Calculated properties

## Co2FeSi (Fm-3m), +2.25% (001) biaxial strain, out-of-plane dimension fixed
WC results
N(E) within ~0.2 eV of EF: 1.119 states/eV per atom
average band velocity magnitude at EF: 2.171 10⁵ m/s
spin polarisation near the Fermi level: -66.18 %
highest spin magnetic moment among all atomic sites: 2.792 μ_B
experiment: unstrained Co2FeSi (L2_1 full Heusler, Fm-3m): ordered moment = 2.6 μB (for Fe, 300 K, XMCD at L2)

## HfMoS3Te (P3m1), (0001) plane strained biaxially by -0.8%
HSEsol results
N(E) within ~0.2 eV of EF: 0.221 states/eV per atom

## CSi2 (Imm2)
PBEsol results
N(E) within ~0.2 eV of EF: 0.135 states/eV per atom

## Au2AgCu2In (P3m1)
r2SCAN results
N(E) within ~0.2 eV of EF: 0.273 states/eV per atom

## VNb5Sn2 (P-4m2), (100) plane strained biaxially by -0.8%
r2SCAN results
remark: doubtful: the cells may differ in a second way, such as a distortion that only some of them made, so their differences needn't come from the stated change
N(E) within ~0.2 eV of EF: 1.265 states/eV per atom
energy difference ΔE with respect to the unstrained lattice: -1.674 meV/atom
mean in-plane stress σ∥ (positive = tensile): -0.604 GPa

## IrPt (R-3m), (10-11) surface plane, slab thickness = 9.5 Å
PBEsol results
N(E) within ~0.2 eV of EF: 1.410 states/eV per atom

## Sr2AlO4 (I4/mmm)
v2-sregTM results
remark: doubtful: the average over energy may be far from the value at the Fermi level itself, and can even change the other way
N(E) within ~0.2 eV of EF: 1.029 states/eV per atom

## Ca2C2At (C2/c), (010) surface, 4.2 Å film
PBEsol results
remark: doubtful
N(E) within ~0.2 eV of EF: 0.578 states/eV per atom

## NiAuAg3In (P-6m2)
WC results
N(E) within ~0.2 eV of EF: 0.443 states/eV per atom

## VPtSe3Te (Cm)
rev-vdW-DF2 results
N(E) within ~0.2 eV of EF: 0.490 states/eV per atom
spin polarisation near the Fermi level: 51.44 %
highest spin magnetic moment among all atomic sites: 0.975 μ_B

## ZrIr6Al (P4/mmm), -2% uniaxial strain along [001]
WC results
N(E) within ~0.2 eV of EF: 0.812 states/eV per atom

## CaZnGe (P-62m), (10-10) surface plane, slab thickness = 11.9 Å
PBEsol results
N(E) within ~0.2 eV of EF: 0.299 states/eV per atom